Calculated properties

zinc-blende GaAs (space group F-43m), -3% biaxial strain in the (001) plane; GGA-PBEsol; shear modulus (Hill average): 43.36 GPa; Young's modulus (Hill average): 110.4 GPa; energy relative to the unstrained cell: 16.48 meV/atom; Poisson's ratio (Hill average): 0.273; longitudinal speed of sound in a polycrystal: 5.038 km/s; vs experiment: unstrained GaAs (F-43m): shear modulus = 46.6 GPa, Young's modulus = 117 GPa, Poisson's ratio = 0.24, longitudinal speed of sound = 5.2 km/s (293 K)
ScGaAl2N4 (space group P4mm); PET-OMat-S (machine-learned potential); shear modulus (Hill average): 153.7 GPa; Young's modulus (Hill average): 370.8 GPa; elastic constant C11: 449.7 GPa; elastic constant C12: 31.36 GPa; elastic constant C13: 144.4 GPa; elastic constant C33: 353.5 GPa